DFT results

crystal	symmetry	case	method	result	experiment
P-6m2 TaN(10-10) on Pnma TiSi(110)	-	-	r2SCAN+rVV10	work of separation W_sep 2.18 J m⁻²; d_min (film–substrate) 1.76 angstrom; contact potential difference Φ(TaN) − Φ(TiSi) 1.03 eV	-
hafnium aluminum carbide (Hf3Al4C6)	R-3m, rhombohedral	-	r²SCAN	ΔE_f -0.6 eV atom⁻¹	-
BaBSe3	C2/m	-	r2SCAN+rVV10	number of 5p electrons per barium atom in filled states 6.0; mean energy of the filled barium 5p states measured from the Fermi level -12.74 eV; number of 2p electrons per boron atom in filled states 2.3; number of 4p electrons per selenium atom in filled states 4.6; mean energy of the filled selenium 4p states measured from the Fermi level -2.49 eV	-
intermetallic La2Cu3	Cmcm, orthorhombic	-	r²SCAN	ω_p 3.51 eV; √⟨v_F²⟩ 3.86 ×10⁵ m/s; ρλ 16.6 ×10⁻¹⁶ Ω m²; ħω_p,min 2.78 eV; maximum Drude plasma frequency 4.37 eV; product of resistivity and electron mean free path along the most favourable axis 11.3 ×10⁻¹⁶ Ω m²	-
ferrosilite (ferrous metasilicate)	Pbca, orthorhombic	-	r2SCAN+U	K_0 93 GPa	bulk modulus 100 GPa (orthoferrosilite)
Tl4OIF	P21/m, monoclinic	-	r2SCAN+rVV10	energy above the convex hull 70 meV per atom; cohesive energy E_c 3.06 eV atom⁻¹; volumetric mass density 8.00 g/cc; formation enthalpy with spin-orbit coupling -0.894 eV atom⁻¹	-
BaSrNiWO6	P4/nmm, tetragonal	-	r2SCAN+U	volumetric mass density 7.33 g/cc; decomposition energy (negative if stable) 4 meV per atom	-
cubic BaO(100)/cubic AlP(100) heterointerface	-	-	r2SCAN+rVV10 with HSE06 band edges	valence band offset of BaO with respect to AlP -1.59 eV; conduction band offset of BaO with respect to AlP -0.627 eV	-
Ce2I3Cl2	C2/m	-	HSE06	calculated energy band gap 1.0 eV	-
Lu(SeO3)F	P21/m	N on O's site, site 2e at 0.08 0.25 0.47, in the growth that favours it most	r2SCAN with HSE06 band edges	midgap formation energy 3.91 eV	-
CoRh2Pt3	P21/m	-	r²SCAN	total DOS at the Fermi energy calculated with SOC 0.97 per eV per atom; binding energy per atom relative to free atoms (SOC included) 5.16 eV atom⁻¹	-
yttrium scandium iridium silicide (Y3Sc3IrSi2)	P-62m, hexagonal	-	r²SCAN	Y magnetic moment 0.10 μ_B; Sc magnetic moment 0.14 μ_B; Si magnetic moment -0.03 μ_B	-
C36H30As2N2O4Pd	P-1, triclinic	-	r2SCAN+rVV10	number of 2p electrons per oxygen atom in filled states 4.4; occupied O 2p band centre relative to the VBM -3.41 eV	-
scandium palladium silicide (ScPdSi)	Pnma, orthorhombic	-	r²SCAN	a-axis plasma energy 2.5 eV; ħω_p,b 4.3 eV; ω_p (E ∥ c) 2.4 eV	-
MnFeRhAl	P-4m2	-	r²SCAN	D(E_F) 0.47 per eV per atom	-
lanthanum tantalate	I41/a, tetragonal	under biaxial strain of +3.6% in the (001) plane, other dimensions fixed	HSE06	calculated E_g^dir 6.351 eV; energy relative to the unstrained structure 31.75 meV per atom; average of the two in-plane principal stresses (tension taken as positive) 8.955 GPa	-
Ba3O2F	Immm, orthorhombic	-	r²SCAN	number of 5p electrons per barium atom in filled states 5.8; mean energy of the filled barium 5p states measured from the Fermi level -14.45 eV; number of 2p electrons per oxygen atom in filled states 5.3; mean energy of the filled oxygen 2p states measured from the Fermi level -4.22 eV; number of 2p electrons per fluorine atom in filled states 5.7; mean energy of the filled fluorine 2p states measured from the Fermi level -8.01 eV	-
intermetallic ScIrCoIn	F-43m, cubic	-	GAM	density of states within about 0.2 eV of the Fermi energy 0.418 states/eV per atom; mean Fermi speed 3.008 10⁵ m/s; G_Hill 78.16 GPa; VRH-averaged elastic modulus E 197.3 GPa; C11 205.4 GPa; C12 104.5 GPa	-
intermetallic TaRhZn	P63/mmc, hexagonal	-	r²SCAN	ω_p 5.62 eV; √⟨v_F²⟩ 5.24 ×10⁵ m/s; ρλ 9.12 ×10⁻¹⁶ Ω m²; ħω_p,min 5.02 eV; maximum Drude plasma frequency 6.66 eV; product of resistivity and electron mean free path along the most favourable axis 7.18 ×10⁻¹⁶ Ω m²	-
calcite-type aluminum orthoborate	-	-	r²SCAN	K_0 227 GPa	bulk modulus 207.2 GPa (synchrotron powder XRD in a diamond anvil cell at room temperature)
La6RuAu5	Immm	-	r²SCAN	number of 5d electrons per lanthanum atom in filled states 2.2; mean energy of the filled lanthanum 5d states measured from the Fermi level -2.34 eV; number of 4f electrons per lanthanum atom in filled states 0.2; mean energy of the filled lanthanum 4f states measured from the Fermi level -1.97 eV; number of 4d electrons per ruthenium atom in filled states 7.4; mean energy of the filled ruthenium 4d states measured from the Fermi level -1.74 eV	-
Al3BN2Sb2	P3m1, trigonal	-	r²SCAN	calculated energy band gap 0.0 eV	-
intermetallic MnPt2Au	I4/mmm, tetragonal	-	r²SCAN	D(E_F) 0.50 per eV per atom	-
Eu2PBr	R-3m, rhombohedral	-	r2SCAN+rVV10	interband contribution to ε_2 at 0.5 eV 14; interband contribution to ε_2 at 0.75 eV 12; interband contribution to ε_2 at 1 eV 6.9; interband contribution to ε_2 at 1.25 eV 3.7; interband contribution to ε_2 at 1.5 eV 2.6; interband contribution to ε_2 at 2 eV 2.9	-